Formula, Symmetry, Case, experimental value, Method, Remark, Result
Y₃Rh₂Ag, "P4/mmm, #123", -, -, r2SCAN, -, lowest optical phonon frequency at Γ (imaginary shown as negative) 57.57 1/cm
Ca₂Pd₃P₃, "Immm, #71", -, -, r2SCAN, -, "unscreened plasma frequency 3.10 eV; Fermi velocity vF (rms) 5.18 ×10⁵ m/s; figure of merit ρ0λ 27.8 ×10⁻¹⁶ Ω m²; ħω_p,min 1.89 eV; max. plasma freq. 3.63 eV; figure of merit ρλ along the optimal transport axis 20.4 ×10⁻¹⁶ Ω m²"
HgS, P63mc, -, "HgS (cinnabar, P3121): highest zone-centre phonon 347.6 cm⁻¹ (powder, Raman spectroscopy)", PET-OMat-S (machine-learned potential), without LO-TO splitting, highest-frequency Γ mode without LO–TO splitting 268 1/cm
Pt₃In₂Sn₂, "C2/m, #12", -, -, r2SCAN, -, "unscreened Drude plasma frequency ħω_p 5.32 eV; minimum principal-axis bare plasma energy ħω_p,min 4.09 eV; ħω of the lowest plasmon 13.01 eV; −ε1/ε2 at 633 nm 0.29; percentage of solar radiation absorbed by an opaque slab 39 %; VLT (10 nm film) 29 %"
LiY₂PtO₆, "P2₁/c, #14", -, -, r2SCAN, -, absolute local spin moment on Pt including SOC 0.19 μB
chalcopyrite BeSnAs₂, -, (112) surface plane, -, r2SCAN+rVV10, -, E_surf 1.02 J/m2
AcMn3Ga4O12, Im-3, -, -, r2SCAN+U, -, critical temperature for antiferromagnetic order 29 K; magnetic transition temperature from mean-field theory (MFT) 56 K; Curie–Weiss θ -85 K; spin-wave bandwidth 7.6 meV; highest magnon speed 2.2 km s⁻¹
La₂AlCrS₆, "P2₁/c, #14", -, -, r2SCAN, -, single-crystal elastic constant C44 56.9 GPa; single-crystal elastic constant C55 43.1 GPa; single-crystal elastic constant C66 39.3 GPa; single-crystal elastic constant C15 -3.5 GPa; single-crystal elastic constant C25 -2.2 GPa; single-crystal elastic constant C35 5.7 GPa
Mg₂Mn(PO₄)₂, "P2₁/c, #14", -, -, r2SCAN+U, -, averaged Mg self-IFC 192 N/m; averaged Mn self-IFC 140 N/m; averaged P self-IFC 1039 N/m; averaged O self-IFC 350 N/m
ScAlGeO₅, "Pbam, #55", -, -, TASK, -, "excess of the minimum direct energy gap over Eg (DFT, TASK functional) 0.00 eV"
L12 Fe3Ga, Pm-3m, -, -, r2SCAN, -, lowest optical phonon frequency at Γ (imaginary shown as negative) 201.7 1/cm
SrMg2V2O8, I41cd, -, -, r2SCAN, -, formation energy per atom -2.94 eV/atom
In₂GeS₄, "C2/m, #12", p-type carriers, -, r2SCAN + SOC, "The undoped crystal's own electrons and holes change the coefficient by 10 μV/K or more up to 10¹⁹ per cm³ at 900 K, and the second set's often at heavier doping and lower temperature too. Those values hang on the gap, and on giving electrons and holes the same relaxation time. r2SCAN usually makes a gap too narrow. HSE06 gives these bands a gap of 1.15 eV", thermoelectric power at 300 K and a carrier density of 1e+18 cm⁻³ 542 μV K⁻¹; thermoelectric power at 300 K and a carrier density of 1e+19 cm⁻³ 346 μV K⁻¹; thermoelectric power at 300 K and a carrier density of 1e+20 cm⁻³ 166 μV K⁻¹; thermoelectric power at 300 K and a carrier density of 1e+21 cm⁻³ 45 μV K⁻¹
YRh₄Bi, "F4̄3m, #216", -, -, r2SCAN, -, imaginary dielectric function ε2 (interband only) at 3 eV 13; imaginary dielectric function ε2 (interband only) at 5 eV 9.5
ScZrPt2Sn2, R3m, -, -, r2SCAN, -, minimum zirconium–platinum bond distance d_min 2.74 Å; minimum platinum–tin bond distance d_min 2.75 Å; minimum scandium–platinum bond distance d_min 2.77 Å
Pt₄AuIn, "P2₁/m, #11", -, -, r2SCAN, -, theoretical Eg^SOC 0.00 eV
MnRh₂In, "P4/mmm, #123", +2% (001) biaxial strain, -, optB86b-vdW, -, density of states within about 0.2 eV of the Fermi energy 0.739 states/eV per atom; mean magnitude of the group velocity on the Fermi surface 2.273 10⁵ m/s; degree of spin polarisation around EF 66.71 %; max. atomic spin moment ms 3.578 μB; strain energy Es 7.838 meV atom⁻¹; mean in-plane stress (negative in compression) 3.957 GPa
Na2BaSi2O6, P21, -, -, r2SCAN, -, E_hull 8 meV atom⁻¹; cohesive energy 5.64 eV/atom; mass density 3.60 g cm⁻³
YTa₃N₆, "P2₁/m, #11", p-type carriers, -, HSE06 + SOC, -, thermoelectric power at 900 K and a carrier density of 1e+18 cm⁻³ 670 μV K⁻¹; thermoelectric power at 900 K and a carrier density of 1e+19 cm⁻³ 477 μV K⁻¹; thermoelectric power at 900 K and a carrier density of 1e+20 cm⁻³ 286 μV K⁻¹; thermoelectric power at 900 K and a carrier density of 1e+21 cm⁻³ 127 μV K⁻¹
TlCu₂Se₂, "I4/mmm, #139", -, -, r2SCAN, -, single-crystal elastic constant C11 79.3 GPa; single-crystal elastic constant C12 27.2 GPa; single-crystal elastic constant C13 28.3 GPa; single-crystal elastic constant C33 59.9 GPa; single-crystal elastic constant C44 15.4 GPa; single-crystal elastic constant C66 14.2 GPa
Ca₃ZnO₄, "P4/mmm, #123", "(210) surface plane, top layer CaZnO₂, then Ca₂O₂, from the bulk band edges", -, HSE06, -, surface IP 4.85 eV
V3PdN, Pm-3m, -, -, PBEsol+DMFT, -, largest long-lived d-shell local moment in the paramagnetic state 0.442 μB; largest instantaneous d-shell magnetic moment 1.921 μB; mass enhancement factor 1.581
CuInHfSe4, Imma, "Cd substituting for Cu, 1 in 4", -, HSE06, -, theoretical widest gap in the density of states around EF 0.803 eV; theoretical highest occupied to lowest unoccupied eigenvalue gap 0.000 eV
Au₂O(SeO₃)₂, "Pba2, #32", "Cl dopant on an O site (Cl_{O}), 2a site at (0, 0, 0.69)", -, r2SCAN+rVV10 with HSE06 band edges, -, emission linewidth at 300 K for hole capture by the 0 charge state 0.41 eV
ordered Mg₀.₅Hg₀.₅Te, "I4̄2d, #122", -, -, r2SCAN+rVV10 shifted to the HSE06 gap, -, theoretical offset of the absorption onset above the band gap 0.03 eV; direct absorption onset at α = 10 μm⁻¹ 2.57 eV; α at 589 nm (direct transitions only) 5.0 per μm; theoretical maximum power conversion efficiency of a 0.5 μm thick solar cell from direct absorption 28.4 %
YZrAs, "I4/mmm, #139", -, -, HSE12, -, theoretical Eg 0.00 eV
CdInPS, R3m, +1.2% uniaxial strain along [0001], -, PBEsol, -, strain energy Es 0.803 meV atom⁻¹; uniaxial stress (tension positive) 1.080 GPa
zincblende Ge₀.₅Si₀.₅, "F4̄3m, #216", interstitial Ta atom (Taᵢ), -, r2SCAN with HSE06 band edges, -, E(2+/+) - E_VBM 0.13 eV; E_CBM - E(2+/+) 0.97 eV; E(+/0) - E_VBM 0.58 eV; E_CBM - E(+/0) 0.52 eV; E(0/-) - E_VBM 0.94 eV; E_CBM - E(0/-) 0.16 eV
La₂Pt₄AgSb₃, "P4̄m2, #115", -, -, r2SCAN, -, mass density 11.4 g cm⁻³
NiP₂S₆, "C2, #5", -, -, r2SCAN + SOC, -, spin splitting of the valence band 8 meV; conduction-band spin splitting 11 meV
Sc₆Ru₇Ga₁₆, "Fm3̄m, #225", -, -, r2SCAN, -, g(EF) 0.47 per eV per atom
C₁₆H₁₄O₆, "Pba2, #32", -, -, r2SCAN+rVV10, -, effective hole mass parallel to b 9.2 m₀; effective hole mass parallel to a 14 m₀; hole effective mass along c 14 m₀